r2SCAN+SOC gives Ca₂ZnAsN (P2₁/m) (remark: The undoped crystal's own electrons and holes change the coefficient by 10 μV/K or more up to 10¹⁸ per cm³ at 900 K, and the second set's often at heavier doping and lower temperature too. Those values hang on the gap, and on giving electrons and holes the same relaxation time. r2SCAN usually makes a gap too narrow. HSE06 gives these bands a gap of 1.45 eV) a undoped Seebeck coefficient with scattering by density of states (600 K) of 844 μV/K and a undoped Seebeck coefficient with scattering by density of states (900 K) of 573 μV/K. r2SCAN meta-GGA gives CsTl₂RhF₆ (P2₁/c) a volume of 19.9 Å³/atom. r2SCAN+U+rVV10 gives MnSnGeCl₆ (P3̄1c) a sizes of spin moments (with spin-orbit coupling, Mn) of 4.49 μB. DFT-LDA predicts that Ni₂Al₃ (P6₃/mmc) has an energy of formation of -0.36 eV/atom. When Ni2Al3 (P-3m1) is measured, the formation enthalpy is -67.5 kcal/mol, or -0.585 eV/atom (298 K). r2SCAN meta-GGA predicts that TiMnFe₂ (P4/mmm) has a plasma frequency of 4.04 eV, a rms Fermi velocity of 3.02 ×10⁵ m/s, a resistivity times mean free path of 10.4 ×10⁻¹⁶ Ω m², a lowest plasma frequency of 3.86 eV, a highest plasma frequency of 4.13 eV and a resistivity times mean free path along best axis of 10.2 ×10⁻¹⁶ Ω m². r2SCAN meta-GGA predicts that NiZnSn (F-43m) has a mean Bader basin volume (Ni) of 14.9 Å³, a mean Bader basin volume (Zn) of 14.6 Å³ and a mean Bader basin volume (Sn) of 21.3 Å³. r2SCAN meta-GGA predicts that the SiO₂/Si₀.₇₅Ge₀.₂₅(001) heterojunction with an interfacial Cu interstitial (1.66×10¹⁴ per cm²) (remark: a nearly equal site gives another shift; an idealized interface; this method failed its lab check) has a segregation energy (from the interior of Si0.75Ge0.25) of 0.10 eV. r2SCAN meta-GGA gives Mg3Cu8Zn (R3m) an interband ε2 (0.5 eV) of 137, an interband ε2 (0.75 eV) of 32, an interband ε2 (1 eV) of 14, an interband ε2 (1.25 eV) of 7.4, an interband ε2 (1.5 eV) of 4.5 and an interband ε2 (2 eV) of 9.7. rev-vdW-DF2 gives Cr₂(SO₄)₃ (R3̄) a volume of 12.4 Å³/atom. In experiments on it, the volume is 12.30 Å³/atom (diffraction). r2SCAN meta-GGA predicts that MgGa (Cmcm) has a unscreened plasma energy of free electrons of 6.67 eV, a least unscreened plasma energy over polarisations of 4.90 eV, a lowest plasmon of 13.12 eV, a sunlight absorbed by an opaque piece of 37 %, a daylight through a 10 nm film of 11 % and a width of hyperbolic range of 0.20 eV. r2SCAN+rVV10 shifted to the HSE06 gap gives Sn3GeBr8 (R-3m) a calculated onset above band gap of 0.35 eV, an onset of direct absorption at 10 per μm of 3.64 eV, a direct absorption at 589 nm of 0.00 per μm and an efficiency of an ideal solar cell 0.5 μm thick by direct absorption of 5.5 %. optB88-vdW gives Ta₂VSnSe₈ (P3m1) (-3% uniaxial strain along [11-20], other dimensions held) a calculated band gap of 0.00 eV. r2SCAN+U gives rutile MnF2 (P42/mnm) a highest phonon frequency of 488 cm-1, a highest longitudinal phonon frequency at gamma of 487 cm-1, a mean phonon frequency of 240 cm-1, a Debye temperature of the mean phonon frequency of 460 K, a widest phonon gap of 0 cm-1 and a zero point energy of 44.6 meV/atom. In the lab, MnF2 (P42/mnm) shows a Debye temperature of 393 K (from elastic constants). r2SCAN, from the Fermi surface gives Na₆NiSi₂ (P3̄m1) a mean plasma frequency of 4.32 eV. mBEEF predicts that ordered Sn₀.₅Ge₀.₂₅Si₀.₂₅ (Pmm2) (at 0.5 GPa) has a volume of 27.5 Å³/atom. r2SCAN meta-GGA gives MoB (I4₁/amd) a quadrupole coupling size (B) of 0.267 MHz and a highest NQR line (B) of 0.134 MHz.